Calculated properties

C15 NbBe2; anisotropic Eliashberg theory in PBEsol; critical temperature within the anisotropic Migdal–Eliashberg formalism: 0.1 K [expt.: superconducting temperature 2.15 K (cubic)]
NaCl-type ThN; anisotropic Eliashberg theory in PBEsol; critical temperature within the anisotropic Migdal–Eliashberg formalism: 1.3 K [expt.: superconducting temperature 3.2 K]
La2CuSb2 in P-4m2; anisotropic Eliashberg theory in PBEsol; critical temperature within the anisotropic Migdal–Eliashberg formalism: 0.0 K
Ba5Al5Pb in P-6m2; anisotropic Eliashberg theory in PBEsol; critical temperature within the anisotropic Migdal–Eliashberg formalism: 0.2 K
Zr2TiMoGe2 in Immm; anisotropic Eliashberg theory in PBEsol; critical temperature within the anisotropic Migdal–Eliashberg formalism: 0.0 K
Y2RhAg in P4/mmm; anisotropic Eliashberg theory in PBEsol; critical temperature within the anisotropic Migdal–Eliashberg formalism: 0.0 K
ScRuSb in F-43m; anisotropic Eliashberg theory in PBEsol; critical temperature within the anisotropic Migdal–Eliashberg formalism: 10.0 K
ZrTiN in Imma; anisotropic Eliashberg theory in PBEsol; critical temperature within the anisotropic Migdal–Eliashberg formalism: 0.0 K
Hf3NbC4 in Pm-3m; anisotropic Eliashberg theory in PBEsol; critical temperature within the anisotropic Migdal–Eliashberg formalism: 0.5 K
ZrTiTe4 in P2/m; anisotropic Eliashberg theory in PBEsol; critical temperature within the anisotropic Migdal–Eliashberg formalism: 0.2 K
Li2IrGe in F-43m; anisotropic Eliashberg theory in PBEsol; critical temperature within the anisotropic Migdal–Eliashberg formalism: 0.4 K
PdBi2 in I4/mmm; anisotropic Eliashberg theory in PBEsol; critical temperature within the anisotropic Migdal–Eliashberg formalism: 3.0 K [expt.: superconducting temperature 4.8 K (β, single crystal, specific heat)]
C11b WSi2; anisotropic Eliashberg theory in PBEsol; critical temperature within the anisotropic Migdal–Eliashberg formalism: 0.0 K